formula, space group, case, method, remark, calculated VBM–CBM gap [eV], expt.
Cu2SnPS4F, P2, -, r²SCAN+rVV10, -, 0.9, -
F5 Ga1 In2, #107, uniaxial [110] strain of -1%, DD-RSH-CAM, -, 4.5, -
Li2AcInO4, I-42m, -, HSE06, -, 4.2, -
Cs2 Pu1 Se4 Y1, #10, -, HSE06, -, 1.9, -
As2 Sr1 Th1, #166, -, HSE06, -, 0.7, -
GaAlN2, R-3m, -, TPSSh, -, 3.4, -
rock-salt rubidium fluoride, #225, geometry: r2SCAN, "r²SCAN's gap plus its shift to 300 K, by r²SCAN's harmonic phonons, and in part a learned potential's expansion of a structure that it relaxed and DFT didn't", -, 5.4, band gap = 10.3 eV (NaCl structure)
Ca2 Cd1 P2 Zn1, #10, -, PBEsol+D3, -, 0.9, -
silica, #9, -, HISS, -, 8.5, "SiO2 (α-quartz, P3121): band gap = 8.9 eV"
γ-tungsten(VI) oxide, -, -, r²SCAN+SOC, -, 1.9, band gap = 2.6 eV (n-type)
Al1 Mo1 V4, #123, pressure: 6 GPa, HISS, -, 0.0, -
ordered GaTe0.25Se0.75, #186, -, G0W0 with spin-orbit coupling, -, 1.5, -
Zr2Se3Te, P-6m2, on the lattice of Nb2Se3Te, HSE06, -, 0.0, -
Cr1 Cs1 Te2, #160, pressure: 1 GPa, MN15, -, 1.7, -
CaZnGaAs2, R-3m, -, HSE06, -, 0.6, -
half-Heusler LiMgAs, -, -, r²SCAN, -, 2.0, -
At1 Cl1 Ga1, #12, -, HSE06, -, 2.5, -
Ba1 Fe1 La1 O6 Sr1, #216, -, HSE06, not the ground state; doubtful: two programs disagree under PBEsol, 2.1, -
BiCdO2Cl, P21/m, -, r²SCAN+rVV10, -, 3.5, -
Cu1 K1 S4 U1, #2, -, r²SCAN, -, 0.6, -
cadmium metastannate, #167, -, HSE06, -, 2.5, CdSnO3 (perovskite): band gap = 3.0 eV
As1 Cs3 Ge1 Se5, #14, -, HSE06, -, 2.7, -
beta-MnS, F-43m, -, HSEsol, -, 3.3, -
yttrium scandate, #148, -, HSE06+D3, -, 6.3, "YScO3 (phase not stated): band gap = 5.8 eV (film, co-sputtered on Ge)"
tungsten triselenide, #204, -3% (001) biaxial strain, HSE06, -, 0.0, -
Ba4 Cl10 Pu1, #87, -, HSE06, -, 1.9, -
Ca1 Co3 Si6 Sr2, #12, -, PBEsol+DMFT, -, 0.0, -
calcium metaborate, #192, -, r²SCAN, -, 5.3, -
Co1 Nb1, #166, -, PBEsol, -, 0.0, -
Al2 Lu3 O2 Y3, #69, -, r²SCAN, -, 0.0, -
NbPt2S3Se3, Cm, -, rev-vdW-DF2, -, 0.0, -
scheelite-type CaMoO4, I41/a, start: r²SCAN, GW (G0W0 from r²SCAN), -, 5.7, "band gap = 4.76 eV (single crystal, optical absorption edge)"